Computed values

Sn₃W(PO₄)₆ in No. 146
functional: DFT-r2SCAN
remark: signs depend on the cell's orientation
piezoelectric stress constant (e11): -0.01 C/m²
piezoelectric stress constant (e14): -0.08 C/m²
piezoelectric stress constant (e15): 0.19 C/m²
piezoelectric stress constant (e22): 0.10 C/m²
piezoelectric stress constant (e31): 0.05 C/m²
piezoelectric stress constant (e33): 0.00 C/m²

KPb₂CeBr₈ in No. 10
functional: r²SCAN+U
energy separation to the next valence band of the same spin: 0.74 eV
energy separation between the spin-up and spin-down valence-band maxima: 0.75 eV

SrCa₂LaCu in No. 123
functional: DFT-r2SCAN
avg. Bader vol. (Sr): 36.8 Å3
avg. Bader vol. (Ca): 21.8 Å3
avg. Bader vol. (La): 57.8 Å3
avg. Bader vol. (Cu): 55.2 Å3

2H-vanadium(IV) sulfide in No. 194, two-dimensional crystal, 3 layers
functional: rev-vdW-DF2
cleavage energy: 0.42 J/m^2

Ni6GaSi in P4/mmm
functional: DFT-r2SCAN
N_3d(E_F) of Ni in states/(eV·Ni atom): 0.78
N_4s(E_F) of Ga in states/(eV·Ga atom): 0.068
N_4p(E_F) of Ga in states/(eV·Ga atom): 0.061
N_3p(E_F) of Si in states/(eV·Si atom): 0.089

Ca₂AlSn in No. 11
functional: DFT-r2SCAN
DOS at E_F: 0.39 per eV per atom

Sn2Ge3Te5 in R-3m
functional: DFT-r2SCAN
volume: 28.8 Å3/atom

La₉YMg₂ in No. 123
functional: DFT-r2SCAN
formation energy: -0.01 eV per atom

Zn₅SeS₄ in No. 119, Se antisite on the Zn site, site 4e at 0 0 0.2
functional: DFT-HSE06
(-2/-1) CTL above the VBM: 2.26 eV
(-2/-1) CTL below the CBM: 0.78 eV

SrO2 in C2/c, +2.25% shear strain between [010] and [001]
functional: HSE06+BSE
E_b (lowest direct exciton): 2.458 eV
energy of the lowest optically active exciton: 4.648 eV
RI at 589 nm (incl. excitons): 1.873

Pm₂O₃ (promethia) in No. 206, at 300 K
functional: DFT-r2SCAN
median mean free path Λ of thermal energy carriers: 160 nm
median heat-carrier speed: 2.7 km/s
median phonon lifetime (heat-carrying modes): 48 ps

HfCuSn in P63mc, -2% uniaxial strain along [1-100]
functional: DFT-r2SCAN
length of lattice vector a: 4.387 Å
c-axis length: 6.473 Å
volumetric mass density: 10.96 g/cm³
mean nearest-neighbour distance: 2.640 Å
minimum first-shell coordination distance d_min of Sn: 2.573 Å
longest Sn–neighbour distance in the first coordination sphere: 3.057 Å
observed: unstrained HfCuSn (P63mc): a = 4.437, c = 6.387 Å (polycrystal, powder X-ray diffraction)

Ba3SrIrO6 in R-3c, (10-11) surface, ending in O over BaSr, from the bulk band edges
functional: DFT-HSE06
valence band maximum below the vacuum level: 2.65 eV

HfTiNbPd in No. 99
functional: DFT-r2SCAN
EFG tensor eigenvalue V_zz for Pd: -9.45 ×10²¹ V/m²
Pd-site field-gradient asymmetry parameter: 0.00
Pd quadrupolar coupling magnitude: 151 MHz
highest Pd NQR frequency: 45.2 MHz

Rb₃Np₂PuTe₆ in No. 162
functional: r²SCAN+rVV10 shifted to the HSE06 gap
long-wavelength refractive index: 2.37
electronic contribution to the dielectric constant: 5.63
589 nm refractive index: 2.68
double refraction at long wavelengths: 0.224
birefringence Δn at 589 nm: 0.493
direct absorption edge (α = 1 μm⁻¹): 2.20 eV

FeMo₄CoAl₆ in No. 38
functional: DFT-PBEsol
volume: 14.1 Å3/atom

MgZrNi2 in Fm-3m, +2.25% shear strain between [001] and [110]
functional: DFT-HSE06
calculated E_g: 0.00 eV

CoGa₃(100) on an orthorhombic BaTiO₃(100) substrate
functional: r²SCAN+rVV10
remark: this method failed a lab check: work of separation
work of separation (WoS): 1.68 J/m^2

GeSb2Te4 in R3m, Sb vacancy, site 3a at 0 0 0.57, in the growth that favours it most
functional: r²SCAN+rVV10 with HSE06 band edges
remark: Its formation energy is below zero at every Fermi level, so either the crystal takes up this defect in bulk, or a competing phase that would limit it isn't listed
defect formation enthalpy with the Fermi energy at midgap: -0.94 eV

Ag₂Zn₂Sn in No. 127
functional: DFT-r2SCAN
DOS at E_F: 0.32 per eV per atom

Cu3Ge2Os2O12 in Pn-3
functional: DFT-HSE06
B (HSE06): 248 GPa
shear modulus (HSE06): 127 GPa
Young's modulus E from the HSE06 hybrid functional: 326 GPa

Au₇Ga in No. 225
functional: DFT-r2SCAN
modulus of rigidity: 13.3 GPa
E-modulus: 38.8 GPa
Poisson's coefficient ν: 0.46
volumetric mass density: 17.3 g/cm³
bulk modulus under hydrostatic loading: 146 GPa
elastic anisotropy (universal index): 0.63

Nb2Pd in Fmmm
functional: DFT-r2SCAN
Nb 4d orbital occupancy per atom: 4.2
Nb 4d-band center vs. E_F (occupied states): -1.95 eV
Pd 4d orbital occupancy per atom: 9.2
Pd 4d-band center vs. E_F (occupied states): -3.45 eV

LaPd₅ in contact with Ge(100)
functional: r²SCAN with HSE06 band edges
remark: this method failed its lab check
E_c − E_F at the interface: 0.54 eV
E_F − E_v at the interface: 0.11 eV

FeNi in No. 227
functional: DFT-r2SCAN
unscreened free-electron (Drude) plasma energy: 6.75 eV
lowest plasmon excitation energy: 6.79 eV
LSPR quality factor −ε′/ε″ (λ = 633 nm): 0.17
solar absorptance at zero transmittance: 32 %
light transmittance τ_v of a 10 nm layer: 19 %
mean ε2 over 800–2500 nm (interband only, no Drude term): 25

Ca₂C in No. 123
functional: DFT-r2SCAN
calculated E_g: 0.00 eV

MnS₂ (manganese disulphide) in No. 205
functional: MACE-MPA-0 (machine-learned potential)
volume: 13.7 Å3/atom

LiMoN₂ in No. 160
functional: DFT-r2SCAN
bulk modulus B: 166 GPa

ZrRh₂Cu in No. 123
functional: RPA@r²SCAN
formation energy: -0.62 eV per atom

Cu₂P₇ in No. 12
functional: r²SCAN + spin-orbit coupling
remark: The undoped crystal's own electrons and holes change the coefficient by 10 μV/K or more up to 10¹⁸ per cm³ at 900 K, and the second set's often at heavier doping and lower temperature too. Those values hang on the gap, and on giving electrons and holes the same relaxation time. r2SCAN usually makes a gap too narrow
S_undoped(600 K) with DOS scattering: 466 uV/K
S_undoped(900 K) with DOS scattering: 291 uV/K

CaIn(001) surface in No. 139, terminated by Ca over 2 Ca
functional: DFT-r2SCAN
workfunction: 3.03 eV

Sc6Ni2Pt in Immm
functional: DFT-r2SCAN
calculated E_gap with SO coupling: 0.00 eV